Calculated properties

Mg2PdBi (P4/mmm) / DFT-r2SCAN / closest Mg–Pd contact distance: 2.76 angstrom / dNN(Bi–Bi): 3.29 angstrom
Ba4AsTe3 (No. 221) / DFT-PBEsol (remark: without LO-TO splitting) / maximum zone-center phonon frequency (no LO-TO splitting): 117 1/cm
BaMgBiF (P4/nmm), at 600 K / r2SCAN+rVV10 / a-axis phonon thermal conductivity κph: 2.0 W/mK / b-direction phonon thermal conductivity kph: 2.0 W/mK / lattice thermal conductivity along the c axis: 1.4 W/mK
SrAu5 (No. 216) / DFT-r2SCAN / lightness (L*): 79 / CIE 1976 a* coordinate: 5 / yellowness (b*): 0.00 / chroma C*: 5
VPd5 (010) (No. 65), 22.8 Å slab / HISS / N(E) within ~0.2 eV of EF: 0.384 states/eV per atom / spin polarization near the Fermi level: 41.30 % / highest spin magnetic moment among all atomic sites: 2.036 μB
Cd2PI (Pna21), temperature: 300 / Boltzmann equation in r2SCAN+rVV10 / average lattice thermal conductivity at room temperature (r2SCAN+rVV10): 0.57 W/mK / worst-direction phonon thermal conductivity kph at room temperature (Boltzmann transport, r2SCAN): 0.49 W/mK / lattice thermal conductivity anisotropy ratio κ_max/κ_min at room temperature (BTE, r2SCAN): 1.30 / r2SCAN Boltzmann-equation mean phonon linewidth relative to frequency at room temperature: 5.80 % / fraction of the phonon thermal conductivity carried by interband tunneling at room temperature (r2SCAN BTE): 24.00 %
K2TlCrCl6 (No. 14) / DFT-HSE06 / calculated bandgap: 3.38 eV
K2Sn2PSb (P3m1) / MACE-MPA-0 (machine-learned potential) / elastic stiffness constant C44: 12.14 GPa / VRH Poisson's ratio: 0.275 / polycrystalline longitudinal elastic wave velocity vl: 3.238 km s⁻¹ / polycrystalline transverse sound velocity: 1.804 km s⁻¹ / θD from the mean sound velocity: 186.6 K
Cu4O(PO4)2 (Pnma) / r2SCAN+U / volume: 11.4 Å^3/atom [experimental value: Cu4O(PO4)2 (P-1): volume = 11.21 Å³/atom (diffraction)]
YMgNi2Ge2 (P-3m1) / DFT-r2SCAN / 4d-projected electron count per Y site in the occupied bands: 2.1 / occupied Y 4d band center relative to the Fermi level: -2.47 eV / 3d-projected electron count per Ni site in the occupied bands: 8.9 / occupied Ni 3d band center relative to the Fermi level: -1.93 eV / 4s-projected electron count per Ge site in the occupied bands: 1.5 / occupied Ge 4s band center relative to the Fermi level: -9.17 eV
K3ReC4N4O2 (No. 2), B dopant on a C site (site 1 of 2), 1/8 substitution / DFT-HSE06 / calculated maximum gap around the Fermi energy: 2.243 eV / calculated E_LUMO − E_HOMO: 1.534 eV / total spin moment per cell: 1 μB / highest spin magnetic moment among all atomic sites: 0.329 μB
Ga2TeS2 (I41md) / DFT-r2SCAN (remark: without LO-TO splitting) / maximum zone-center phonon frequency (no LO-TO splitting): 384 1/cm